Within r2SCAN with HSE06 band edges, a N-on-O substitution (N_O) in ordered Sr₀.₇₅Ca₀.₂₅O in Cmmm (site 4h at 0.26 0 0.5, in the growth that favours it most) is found to have a formation energy (charge -1, Fermi level at VBM) of 3.45 eV. Tm₅Co₄Si₁₄ in P2₁/c was studied in DFT (r2SCAN), where its number of 5d electrons per thulium atom in filled states equals 2.4, its occupied Tm 5d band center relative to the Fermi level equals -3.18 eV, its number of 3d electrons per cobalt atom in filled states equals 8.0, its occupied Co 3d band center relative to the Fermi level equals -2.25 eV, its number of 3p electrons per silicon atom in filled states equals 2.8 and its occupied Si 3p band center relative to the Fermi level equals -3.88 eV. Within r2SCAN+rVV10 with HSE06 band edges, a Pt(100) contact to BaS(100) (remark: this method failed a lab check: a barrier's change between two metals on one substrate) is found to have a φ_Bn of 1.19 eV and a φ_Bp of 1.88 eV. ordered ZnTe₀.₂Se₀.₈ in I4̄ was studied in G0W0 with spin-orbit coupling, where its calculated VBM–CBM gap equals 2.40 eV. Within r2SCAN + spin-orbit coupling, electron carriers in Ca₂MgWN₄ in Pmn2₁ is found to have a maximum power factor per unit relaxation time (PF/τ) at 300 K of 8.6 ×10¹⁰ W/(m K² s), a maximum power factor per unit relaxation time (PF/τ) at 600 K of 21 ×10¹⁰ W/(m K² s) and a maximum power factor per unit relaxation time (PF/τ) at 900 K of 32 ×10¹⁰ W/(m K² s). Within DFT (r2SCAN), Y₂MgN in P6₃/mmc is found to have a bulk modulus B of 65 GPa. MgCr₂SnO₆ in R3 was studied in DFT (r2SCAN), where its density equals 5.468 g/cc, its average nearest-neighbor distance equals 1.989 angstrom, its unit cell dimension a equals 5.123 angstrom, its lattice parameter c equals 13.75 angstrom and its average Mg-site bond length (6 nearest neighbors) equals 2.098 angstrom. Within r2SCAN+rVV10, CaBeSn2As4 in I-4 is found to have a Debye sound velocity of 2.00 km s⁻¹, a fastest elastic wave speed in any crystal direction of 4.20 km s⁻¹, a lowest elastic wave velocity along any direction of 1.41 km s⁻¹, a characteristic acoustic impedance of the polycrystalline material of 18.5 MRayl and a Cahill–Watson–Pohl κ_L,min at T = 300 K of 0.45 W/(m K). Within DFT (r2SCAN), Mn7GeN2 in P4/mmm is found to have a mean interband ε″ (800–2500 nm) of 27. Within DFT (r2SCAN), the (101) surface of AlPO4 in Imma is found to have a surface ionisation energy of 7.47 eV. The (112̄0) facet of BiGaTeO₆ in P312 (terminated by 2 O, with O beneath) was studied in DFT (r2SCAN), where its calculated E_g(surface) equals 2.34 eV. Within DFT-PBEsol, Tl₂NiBr₄ in P4/mmm is found to have a volume per atom of 32.3 Å^3/atom. Within DFT (r2SCAN), HfCuSi in P4/nmm is found to have a nearest-neighbour bond length d(Cu–Si) of 2.42 angstrom and a nearest-neighbour bond length d(Hf–Si) of 2.73 angstrom. Within DFT (LDA), MnFeZn₄ in P4/mmm (+0.8% uniaxial strain along [100]) is found to have a calculated VBM–CBM gap of 0.00 eV. ScZr3Sb2 in I4mm (at 600 K) was studied in DFT (r2SCAN), where its median group speed of heat-carrying modes in the direction of best heat conduction equals 1.8 km s⁻¹ and its median τ_ph (heat carriers, highest-κ direction) equals 4.3 ps. Within DFT (r2SCAN), La₂Pd₄Sn₃Sb in P4̄m2 is found to have a reflectance dip wavelength of 460 nm and a reflectivity at the dip wavelength of 33 %. Within Stillinger-Weber (force field), mercuric selenide in P6₃mc (on the lattice of HgS) is found to have a Hill shear modulus of 18.98 GPa, a polycrystalline Young's modulus (Hill) of 52.36 GPa, a C11 of 98.94 GPa, a C12 of 60.82 GPa, a C13 of 57.01 GPa and a C33 of 102.8 GPa. Experiment gives unstrained HgSe (F-43m) a shear modulus of 14.8 GPa (isotropic average of measured elastic constants). Within DFT (r2SCAN), Mg₂HfO₄ in Fd3̄m is found to have an avg. Bader charge (Mg) of 1.76 e, an avg. Bader charge (Hf) of 2.55 e and an avg. Bader charge (O) of -1.52 e. SrPt₂Al₅ in Immm was studied in DFT (r2SCAN) (remark: metallic, and in good metals electrons carry most of the heat), where its B/G ratio equals 1.64, its longitudinal sound velocity equals 4.88 km s⁻¹, its shear sound velocity equals 2.83 km s⁻¹, its Debye-averaged speed of sound equals 3.14 km s⁻¹, its T_Debye equals 350 K and its minimum phonon thermal conductivity equals 0.82 W/(m K). MgPtO₃ in R3c was studied in DFT (r2SCAN), where its heat of formation equals -1.57 eV per atom. Ba₈PdAg₂ in C2/m was studied in DFT (r2SCAN), where its avg. Bader charge (Ba) equals 0.68 e, its avg. Bader charge (Pd) equals -1.96 e and its avg. Bader charge (Ag) equals -1.76 e. Sr₄PBr₅ in C2/m was studied in r2SCAN+rVV10, where its Sr root mean square displacement (1D RMSD) at 298 K equals 0.128 angstrom, its P root mean square displacement (1D RMSD) at 298 K equals 0.107 angstrom and its Br root mean square displacement (1D RMSD) at 298 K equals 0.159 angstrom. Ba₃PtS₂ in Immm was studied in r2SCAN+rVV10, where its nearest-neighbour bond length d(Ba–S) equals 3.18 angstrom and its nearest-neighbour bond length d(Ba–Pt) equals 3.19 angstrom. Ca₂Rh₃CuSb₄ in P4̄m2 was studied in DFT (r2SCAN), where its EFG tensor eigenvalue V_zz for Ca equals 0.68 ×10²¹ V/m², its asymmetry parameter of the electric field gradient at Ca equals 0.92, its magnitude of the Ca quadrupole coupling constant equals 0.670 MHz, its highest zero-field quadrupole resonance frequency of the Ca nuclei equals 0.130 MHz, its EFG tensor eigenvalue V_zz for Cu equals 0.41 ×10²¹ V/m² and its asymmetry parameter of the electric field gradient at Cu equals 0.00.